{"formula": "Ta2Si", "sg": "P6_222", "case": "spin-paired calculation", "xc": "DFT (PBE)", "density [g/cm³]": 13.29, "cohesive energy [eV/atom]": 7.50, "states at Fermi level [per eV per atom]": 0.61, "expt.": "Ta2Si (I4/mcm): density = 13.54 g/cm³ (X-ray)"}
{"formula": "LiMg2Tl5", "sg": "P4/mmm", "xc": "DFT (r2SCAN)", "energy of formation [eV per atom]": 0.0}
{"formula": "Al2Te5", "sg": "C2/m", "xc": "hybrid DFT (HSE06)", "theoretical band gap [eV]": 1.4}
{"formula": "cassiterite (SnO2)", "case": "-2% equibiaxial strain in (001)", "xc": "DFT (PBEsol)", "shear modulus (Hill average) [GPa]": 88.76, "Young's modulus (Hill average) [GPa]": 234.5, "elastic constant C11 [GPa]": 256.6, "elastic constant C12 [GPa]": 199.7, "elastic constant C13 [GPa]": 166.9, "expt.": "unstrained SnO2 (P42/mnm): shear modulus = 101.8 GPa (single crystal, average of measured elastic constants), Young's modulus = 263 GPa (298 K), C11 = 261.7 GPa (single crystal), C13 = 155.5 GPa (single crystal); unstrained SnO2 (cassiterite (rutile structure), P42/mnm): C12 = 177.2 GPa (298 K)"}
{"formula": "cubic Rb3Sb", "xc": "PBEsol+D3(BJ)", "volume [Å³ per atom]": 38}
{"formula": "FeB2O4", "sg": "I-42d", "xc": "r2SCAN+U", "energy of formation [eV per atom]": -2.4}
{"formula": "Pb2SnF6", "sg": "Imm2", "xc": "DFT (PBE)", "theoretical least direct gap [eV]": 3.70}
{"formula": "CdSb8As", "sg": "Cm", "case": "no spin", "xc": "r2SCAN+rVV10", "density [g/cm³]": 6.75, "cohesive energy [eV/atom]": 2.64, "states at Fermi level [per eV per atom]": 0.288}